First-principles data

r²SCAN+rVV10 predicts that silicon diarsenide in Fmm2 has a volume per atom of 21.7 Å3/atom. When SiAs2 (Pa-3) is measured, the volume is 18.21 Å³/atom (diffraction).
r2SCAN meta-GGA predicts that Al₂Pt in I4/mmm has a volume per atom of 15.0 Å3/atom. Measurements on Al2Pt (Fm-3m) find a volume of 17.20 Å³/atom (diffraction).
r2SCAN meta-GGA gives Li₇O₂N in P6₃/mmc a volume per atom of 8.2 Å3/atom.
r2SCAN meta-GGA gives LaZn in Cmcm a volume per atom of 26.9 Å3/atom. Measurements on LaZn (Pm-3m) find a volume of 26.37 Å³/atom (diffraction).
r²SCAN+rVV10 gives ordered Cs₁.₅Na₀.₅Pb₄O₉ in P6₃/mmc a volume per atom of 20.6 Å3/atom.
r2SCAN meta-GGA predicts that GdPb₃ in Pm3̄m has a volume per atom of 28.8 Å3/atom. Experiment gives GdPb3 (Pm-3m) a volume of 28.13 Å³/atom (diffraction).
DFT (PBE) predicts that ZrTi2C3 in Immm has a volume per atom of 11.2 Å3/atom.
DFT (PBE) predicts that palladium (-1% biaxial strain in the (001) plane) has a volume per atom of 15.2 Å3/atom. Measurements on unstrained Pd (Fm-3m) find a volume of 14.71 Å³/atom (diffraction).